Computed values

Formula; Space group; System; experiment; Theory; K0 [GPa]
ZrTaIr2; P4/mmm; -; -; DFT (PBE); 216
TaRh3B; Pm-3m; -; -; DFT (r2SCAN); 261
Na2(NO3)Cl; P2/c; -; -; r²SCAN+rVV10; 29
Ca2MoWO8; I-4; -; -; DFT (PBEsol); 82
rock-salt CaSe; Fm-3m; -; bulk modulus = 52 GPa (298 K, isothermal); DFT (PBEsol); 52
TiMoAlC; P63mc; -; -; DFT (PBEsol); 176
Fe4Co3Ni; Im-3m; -; -; EAM (force field); 173
wurtzite ZnS; P63mc; -; bulk modulus = 76.4 GPa (single crystal); DFT (PBEsol); 79
C16 Zr2Fe; -; -; -; PET-OMAD-S (machine-learned potential); 117
mercury difluoride (HgF2); Fm-3m; -; bulk modulus = 94.4 GPa (powder, high-pressure X-ray diffraction); DFT (PBEsol); 102
GaBP2; P3m1; -; -; PBEsol+D3(BJ); 116
AgZnPS4; I-4; -; -; DFT (PBEsol); 41
calcium metatantalate (CaTa2O6); P-31m; -; -; DFT (PBEsol); 112
Ir2SbAsS2; P21; -; -; PET-OMAD-S+D3(BJ) (machine-learned potential); 170
LuRu3Si2; P6/mmm; -; -; DFT (r2SCAN); 200
Ba2IrPt2B2; C2/m; -; -; DFT (r2SCAN); 125
rock-salt potassium bromide; Fm-3m; -; bulk modulus = 14.8 GPa (NaCl structure, 298 K, adiabatic); DFT (PBEsol); 16
BeNi; Pm-3m; -; -; DFT (PBEsol); 197
ordered PbS0.5Se0.25Te0.25; C2/m; -; -; DFT (PBEsol); 54
HgAu2O4; I41/a; -; -; DFT (r2SCAN); 112
platinum (Pt); Fm-3m; P = 5 GPa; Pt (Fm-3m) at ambient pressure: bulk modulus = 278 GPa (compressibility); DFT (PBEsol); 317
diamond-cubic germanium; -; -; bulk modulus = 77.2 GPa (isothermal); DFT (PBEsol); 68
ordered Ta0.25Nb0.75C; Pm-3m; -; -; DFT (PBEsol); 328
Mg4AgAu3; Im-3m; -; -; SevenNet-l3i5 (machine-learned potential); 78
B3SbAs2; Imm2; -; -; DFT (PBEsol); 127
EuMn2GeSi; I4mm; -; -; DFT (r2SCAN); 70
AlB2-type niobium diboride; P6/mmm; -; -; DFT (r2SCAN); 297
trichromium silicide (Cr3Si); Pm-3n; -; -; DFT (r2SCAN); 147
nickeline (nickel monoarsenide); P63/mmc; P = 2 GPa; -; PET-OMAD-S (machine-learned potential); 151
CeSc4Al5; R-3m; -; -; DFT (r2SCAN); 74
La2AsTe; I41/amd; -; -; DFT (r2SCAN); 63
antiperovskite Sm3InN; -; -; -; DFT (PBE); 81